SevenNet-l3i5 (machine-learned potential) predicts that TaTiW3 in I4mm has an average volume per atom of 16.4 A^3/atom.
DFT (PBEsol) predicts that TiZrMo2Si2 in I4mm has an average volume per atom of 16.0 A^3/atom.
DFT (PBEsol) gives K2PtS2 in Immm ((010) biaxial strain, ε = +3%) an average volume per atom of 24.5 A^3/atom. As measured, unstrained K2PtS2 (Immm) has a volume of 23.82 Å³/atom (diffraction).
DFT (PBEsol) gives Hg4As3P5 in P1 an average volume per atom of 24.4 A^3/atom.
r2SCAN meta-GGA predicts that TiNbNiAu in P4mm has an average volume per atom of 15.5 A^3/atom.
rev-vdW-DF2 gives Zr2HfS2Se4 in P3m1 ((0001) biaxial strain, ε = +1.5%) an average volume per atom of 24.7 A^3/atom.
r2SCAN meta-GGA predicts that Nb2RhZn in P4/mmm has an average volume per atom of 15.6 A^3/atom.
PBEsol+D3(BJ) predicts that Cs2SrMg2S4 in C2/m (-0.8% biaxial strain in the (001) plane) has an average volume per atom of 27.1 A^3/atom.
r2SCAN meta-GGA gives FeSi in C2/m an average volume per atom of 12.2 A^3/atom.
vdW-DF-cx gives L10 TiIr (-1.6% axial strain in the [001] direction) an average volume per atom of 14.7 A^3/atom. In the lab, unstrained TiIr (P4/mmm) shows a volume of 15.21 Å³/atom (diffraction).
DFT (PBEsol) predicts that ScTi9Te12 in C2/m has an average volume per atom of 22.9 A^3/atom.
PET-OMat-S (machine-learned potential) predicts that K3BiAs6Se12 in P-3 has an average volume per atom of 31.5 A^3/atom.
r2SCAN meta-GGA gives RbNiH3 in P6_3/mmc an average volume per atom of 13.8 A^3/atom.
r2SCAN+rVV10 gives C7H5Cl2FN2O3 in P-1 an average volume per atom of 10.9 A^3/atom. Experimentally, it has a volume of 11.38 Å³/atom (173 K, diffraction).
DFT (PBEsol) predicts that BeAg2Br4 in I-42m has an average volume per atom of 28.1 A^3/atom.
r2SCAN+U+rVV10 gives Cu5MoCl12 in C2/m an average volume per atom of 21.2 A^3/atom.
DFT (PBEsol) gives YCu2BiO2Se2 in Cmm2 (Cmm2 order) an average volume per atom of 16.3 A^3/atom.
r2SCAN meta-GGA predicts that a random substitutional alloy of Pd0.746Rh0.254 in Fm-3m has an average volume per atom of 14.8 A^3/atom.
optB88-vdW gives CdTl4Sb4Te in R3m an average volume per atom of 39.4 A^3/atom.
r2SCAN meta-GGA predicts that Sr8CaAu6O12 in P-42_1c has an average volume per atom of 18.7 A^3/atom.
r2SCAN meta-GGA gives Cu7Si in Fm-3m an average volume per atom of 11.5 A^3/atom.
r2SCAN meta-GGA gives BeCd2S3 in Cmc2_1 an average volume per atom of 21.0 A^3/atom.
r2SCAN meta-GGA gives NaSr2AcF8 in Pmmm an average volume per atom of 16.5 A^3/atom.
DFT (PBEsol) gives In2B2N2SbAs in Cm an average volume per atom of 15.9 A^3/atom.